Task: give the experimental result for Mn7P6H4O24 (P-1, 41 atoms per cell, 298 K, diffraction).
Answer: unit cell volume 451.8 Å³

Q: What unit cell volume has been measured for Pd (Fm-3m, 4 atoms per cell)?
A: 58.9 Å³.

Q: What unit cell volume has been measured for AlAuTi (InNi2 type, P63/mmc, 6 atoms per cell, annealed at 500 C, quenched, X-ray powder diffraction)?
A: 98.06 Å³.

Q: What unit cell volume has been measured for BAs (zinc blende, F-43m, 8 atoms per cell)?
A: 109.1 Å³.

Q: What unit cell volume has been measured for Sn4P3 (Bi3Se4 type, R-3m, hexagonal axes, Z = 3, XRD)?
A: 481 Å³.

Task: give the experimental result for BeH8SO8 (I-4c2, Z = 4, diffraction).
Answer: unit cell volume 684.9 Å³

Q: What unit cell volume has been measured for Cs2CuH12S2O14 (P21/c, 62 atoms per cell, 293 K, diffraction)?
A: 730.1 Å³.

Q: What unit cell volume has been measured for TaSn2 (Fddd, 48 atoms per cell, diffraction)?
A: 1058 Å³.

Task: give the experimental result for FeSb (NiAs type, P63/mmc, Z = 2).
Answer: unit cell volume 74.25 Å³

Q: What unit cell volume has been measured for BaAg2 (Imma, 12 atoms per cell, diffraction)?
A: 337.9 Å³.

Q: What unit cell volume has been measured for HCN (P21/c, 60 atoms per cell, 153 K, diffraction)?
A: 619.2 Å³.

Q: What unit cell volume has been measured for U3As4 (Th3P4 type, I-43d, Z = 4, x-ray diffraction)?
A: 616.3 Å³.

Task: give the experimental result for NaC3O5N2H7 (P212121, Z = 4, 100 K, diffraction).
Answer: unit cell volume 663.5 Å³

Q: What unit cell volume has been measured for LaZn5 (CaCu5 type, P6/mmm, Z = 1)?
A: 107.8 Å³.

Task: give the experimental result for BaBiBS4 (C2/m, 28 atoms per cell, 293 K, diffraction).
Answer: unit cell volume 693.2 Å³

Q: What unit cell volume has been measured for ThIn3 (L1_2, Pm-3m, 4 atoms per cell)?
A: 103.4 Å³.